DFT results

Ti2Ir3Al2 (R-3m, #166)
functional: r²SCAN
plasma frequency: 3.37 eV
rms Fermi velocity: 4.13 ×10⁵ m/s
resistivity times mean free path: 19.2 ×10⁻¹⁶ Ω m²
lowest plasma frequency: 3.19 eV
highest plasma frequency: 3.46 eV
resistivity times mean free path along best axis: 18.8 ×10⁻¹⁶ Ω m²

Al2PuAmO6 (I-42m, #121)
functional: r²SCAN+U
plasma frequency: 0.55 eV
rms Fermi velocity: 0.86 ×10⁵ m/s
resistivity times mean free path: 151 ×10⁻¹⁶ Ω m²
lowest plasma frequency: 0.51 eV
highest plasma frequency: 0.63 eV
resistivity times mean free path along best axis: 144 ×10⁻¹⁶ Ω m²

EuAg2Si2 (I4/mmm, #139)
functional: r²SCAN
plasma frequency: 3.72 eV
rms Fermi velocity: 4.95 ×10⁵ m/s
resistivity times mean free path: 18.2 ×10⁻¹⁶ Ω m²
lowest plasma frequency: 3.46 eV
highest plasma frequency: 4.20 eV
resistivity times mean free path along best axis: 15.0 ×10⁻¹⁶ Ω m²

Ca3Zn6Ge5 (Pmmn)
functional: r²SCAN
plasma frequency: 3.90 eV
rms Fermi velocity: 6.75 ×10⁵ m/s
resistivity times mean free path: 23.6 ×10⁻¹⁶ Ω m²
lowest plasma frequency: 1.86 eV
highest plasma frequency: 4.92 eV
resistivity times mean free path along best axis: 15.1 ×10⁻¹⁶ Ω m²

C49 hafnium disilicide (Cmcm, #63)
functional: r²SCAN
plasma frequency: 3.93 eV
rms Fermi velocity: 6.67 ×10⁵ m/s
resistivity times mean free path: 22.6 ×10⁻¹⁶ Ω m²
lowest plasma frequency: 2.67 eV
highest plasma frequency: 4.67 eV
resistivity times mean free path along best axis: 16.6 ×10⁻¹⁶ Ω m²
experimental value: plasma energy 1.5 eV (Drude parameters from optical data collated by Nava et al.)

Pd2ZnIn4 (R-3m, #166)
functional: r²SCAN
plasma frequency: 7.18 eV
rms Fermi velocity: 10.4 ×10⁵ m/s
resistivity times mean free path: 10.3 ×10⁻¹⁶ Ω m²
lowest plasma frequency: 6.56 eV
highest plasma frequency: 7.47 eV
resistivity times mean free path along best axis: 9.65 ×10⁻¹⁶ Ω m²

Nb4MoRh (P2/m, #10)
functional: r²SCAN
plasma frequency: 4.00 eV
rms Fermi velocity: 3.65 ×10⁵ m/s
resistivity times mean free path: 12.5 ×10⁻¹⁶ Ω m²
lowest plasma frequency: 3.66 eV
highest plasma frequency: 4.23 eV
resistivity times mean free path along best axis: 11.6 ×10⁻¹⁶ Ω m²

Sc4BiSbSe2 (P2/m, #10)
functional: r²SCAN
plasma frequency: 3.63 eV
rms Fermi velocity: 4.80 ×10⁵ m/s
resistivity times mean free path: 18.8 ×10⁻¹⁶ Ω m²
lowest plasma frequency: 3.23 eV
highest plasma frequency: 3.83 eV
resistivity times mean free path along best axis: 17.0 ×10⁻¹⁶ Ω m²